Calculated properties

LaRbS2 [R-3m, No. 166] by r²SCAN+rVV10 → 1D u_rms(Rb) at 0 K 0.051 Å, 1D u_rms(La) at 0 K 0.037 Å, 1D u_rms(S) at 0 K 0.055 Å
ε-dititanium nitride [P4_2/mnm, No. 136] by r2SCAN meta-GGA → E_f -1.46 eV/atom [measured: formation enthalpy = -397.4 kJ/mol (handbook value quoted as experimental)]
PCl2 [P-1, No. 2] by rev-vdW-DF2 → harmonic mean of the directional hole effective masses 1.291 m₀
ytterbium borate (YbBO3) [R-3c, No. 167] by r2SCAN meta-GGA → E_hull 35 meV/atom, atomisation energy per atom 6.46 eV/atom, ρ 6.75 g/cm^3, spin-orbit-corrected formation energy per atom -3.139 eV/atom
NaTl2AgF6 [R3] by r2SCAN meta-GGA → EFG tensor eigenvalue Vzz for Na 0.21 ×10²¹ V/m², quadrupole asymmetry parameter for sodium 0.01, size of the Na NMR quadrupolar coupling CQ 0.524 MHz, highest Na NQR frequency 0.262 MHz, EFG tensor eigenvalue Vzz for Ag 5.26 ×10²¹ V/m², quadrupole asymmetry parameter for silver 0.00
SiPN3 [P21] by r²SCAN+rVV10 → static dielectric constant 7.6
Mn4Co8Pb3Si [R-3m] by DFT (PBEsol) → electronic DOS in a window of about ±0.4 eV centered on the Fermi energy 0.488 states/eV per atom, degree of spin polarisation around EF 36.42 %, largest local spin magnetic moment μ_spin 3.251 μ_B
BiY2Te [Imma, No. 74] by SevenNet-0 (machine-learned potential) → V/N 30.6 A^3/atom
Bi2SrBaO6 [P2_1, No. 4] by r2SCAN meta-GGA → EFG tensor eigenvalue Vzz for Ba -8.42 ×10²¹ V/m², quadrupole asymmetry parameter for barium 0.57, size of the Ba NMR quadrupolar coupling CQ 48.1 MHz, highest Ba NQR frequency 25.3 MHz, EFG tensor eigenvalue Vzz for Sr -4.83 ×10²¹ V/m², quadrupole asymmetry parameter for strontium 0.09
alpha-thorium tetrachloride, T = 300 K by r²SCAN+rVV10 → frequency below which phonons contribute 50% of κL in 100 nm grains 34 cm-1, frequency below which phonons contribute 90% of κL in 100 nm grains 101 cm-1
InAsS3 [Cmc2_1, No. 36], substitutional selenium on the arsenic site, Δμ at the growth limit of lowest defect ΔHf by r²SCAN+rVV10 with HSE06 band edges (remark: further charges may be stable) → formation energy with the Fermi level at midgap 0.85 eV
C6F8O4 [P-1], -3% uniaxial strain along [100] by HSE06+D3 → computed band gap 4.32 eV
AlCo4CuSe8 [F-43m, No. 216] by r2SCAN meta-GGA → upper limit of the phonon spectrum 358 cm-1, highest zone-center longitudinal optical phonon frequency 358 cm-1, phonon band centre 203 cm-1, Debye temperature θD from the average phonon frequency 390 K, max. phononic bandgap width 46 cm-1, zero-point energy (ZPE) 37.8 meV/atom
Sr6CdSnB6O18 [R-3, No. 148], T = 300 K by r2SCAN meta-GGA → lattice thermal conductivity (κl) along [100] 1.7 W/(m K), lattice contribution to the b-axis thermal conductivity 1.7 W/(m K), lattice part of the thermal conductivity along c 2.1 W/(m K)
Pb2BaSe3 [Immm, No. 71] by r²SCAN+rVV10 shifted to the HSE06 gap → computed E_onset − Eg 0.13 eV, lowest photon energy with direct absorption coefficient α_dir ≥ 10 μm⁻¹ 2.18 eV, α_dir(589 nm) 2.2 per μm, photovoltaic efficiency limit of a 0.5 μm film from direct optical transitions 19.7 %
Ir2Co [P6_3mc, No. 186] by r2SCAN meta-GGA → ρ 18.45 g/cm^3, atomisation energy per atom 6.28 eV/atom, Fermi-level density of states 1.13 per eV per atom